Computed values

Task: estimate the HSEsol result for In5P2Sb3 (I-4m2).
Answer: calculated band gap 0.4 eV

Task: estimate the HSE06 hybrid DFT result for CsKMg2As2 (P4mm).
Answer: calculated band gap 1.8 eV

Q: What does HSEsol give for Ba23HgSb8(BO3)8 (Cm)?
A: The calculated band gap is 0.5 eV.

Task: estimate the r2SCAN+rVV10 result for monoclinic TaVSe₄ (C2/m, #12).
Answer: calculated band gap 0.0 eV

Q: What does optB88-vdW give for rhombohedral COTe (R3m, #160) (+1% uniaxial deformation along [112̄0])?
A: The calculated band gap is 2.6 eV.

Task: estimate the TM result for cubic Hf₃TaN (Pm3̄m, #221).
Answer: calculated band gap 0.0 eV

Task: estimate the DSH result for rhombohedral BiFeO₃ (R3c, #161) ((101̄0)-plane biaxial strain: +1%).
Answer: calculated band gap 4.4 eV

As measured, SrCu2O2 (I41/amd) has a band gap of 3.3 eV.
Task: estimate the DD-RSH-CAM with spin-orbit coupling result for tetragonal SrCu₂O₂ (I4₁/amd, #141) (based on the r2SCAN crystal structure).
Answer: calculated band gap 4.2 eV

Q: What does r2SCAN meta-GGA give for cubic KBiTe₂ (Fd3̄m, #227)?
A: The calculated band gap is 1.6 eV.

Task: estimate the HSE06 hybrid DFT result for a random mixed crystal of MgₓZn₁₋ₓTe (x = 0.886) (P6₃mc, #186).
Answer: calculated band gap 3.2 eV

Q: What does r2SCAN meta-GGA give for a monoclinic Hf₃BSe₃(010) slab (P2₁/m, #11) (7.1 Å thick film)?
A: The calculated band gap is 0.0 eV.

Q: What does HSE06 hybrid DFT give for monoclinic Ca₃Ge₂P₄ (P2₁/c, #14)?
A: The calculated band gap is 1.4 eV.

As measured, unstrained HfSe2 (1T octahedral layered, P-3m1) has a band gap of 1.13 eV.
Task: estimate the evGW@r2SCAN result for CdI2-type HfSe₂ (+1.12% shear deformation between [112̄0] and [11̄00]).
Answer: calculated band gap 1.5 eV

Q: What does r2SCAN meta-GGA give for Hf3Rh4Al8 (Fm-3m)?
A: The calculated band gap is 0.0 eV.

Task: estimate the HSE06 hybrid DFT result for tetragonal LiCuPdF₆ (P4₂nm, #102).
Answer: calculated band gap 0.0 eV

Task: estimate the HSE12 result for cubic LaSc₃S₄ (Pm3̄m, #221) ((001)-plane biaxial strain: -0.75%).
Answer: calculated band gap 0.0 eV

Task: estimate the HSE06 hybrid DFT result for monoclinic CuAlMo₂O₈ (C2/c, #15).
Answer: calculated band gap 1.3 eV

Task: estimate the HSE06+D3 result for orthorhombic InSeCl (Pmmn, #59).
Answer: calculated band gap 1.7 eV

Q: What does BLYP give for orthorhombic Al₃NPAs (Imm2, #44)?
A: The calculated band gap is 0.6 eV.

When unstrained Pt3In (Cu3Au type, Pm-3m) is measured, the band gap is 0 eV (a metal, no gap).
Task: estimate the WC result for L12 Pt₃In (+0.8% uniaxial deformation along [110]).
Answer: calculated band gap 0.0 eV

Task: estimate the HSE06 hybrid DFT result for monoclinic TlThTe₂Br (P2₁/m, #11).
Answer: calculated band gap 1.9 eV

Task: estimate the HSE06 hybrid DFT result for tetragonal Rb₂FeF₅ (P4/mmm, #123).
Answer: calculated band gap 4.9 eV

Q: What does AM05 give for orthorhombic Ta₆Cr₂MoCo₃ (Immm, #71)?
A: The calculated band gap is 0.0 eV.

Task: estimate the HSE06 hybrid DFT result for monoclinic ScFePt₂ (C2/m, #12).
Answer: calculated band gap 0.0 eV

Task: estimate the HSE06 hybrid DFT result for monoclinic RbMgMnTe₃ (P2₁/m, #11).
Answer: calculated band gap 0.4 eV

Q: What does HSE06 hybrid DFT give for tetragonal Na₂SrThF₈ (I4̄m2, #119)?
A: The calculated band gap is 9.0 eV.

Task: estimate the HSE06 hybrid DFT result for triclinic C₄H₂Cl₂O₃ (P1̄, #2).
Answer: calculated band gap 4.7 eV

Task: estimate the r2SCAN meta-GGA result for monoclinic InGa₃Al₂As₆ (C2, #5).
Answer: calculated band gap 1.3 eV

Q: What does HSE06 hybrid DFT give for triclinic Co₃W(PO₄)₆ (P1, #1)?
A: The calculated band gap is 0.4 eV.

Q: What does r2SCAN+rVV10 give for InSnBr3 (R-3)?
A: The calculated band gap is 2.5 eV.

Q: What does MS-B86bl give for monoclinic V₂FeCo₃ (C2, #5) ((001)-plane biaxial strain: +4.5%) (remark: doubtful)?
A: The calculated band gap is 0.0 eV.

Q: What does HSE06 hybrid DFT give for argyrodite Li₆PO₅Br ((001)-plane biaxial strain: +1%)?
A: The calculated band gap is 7.0 eV.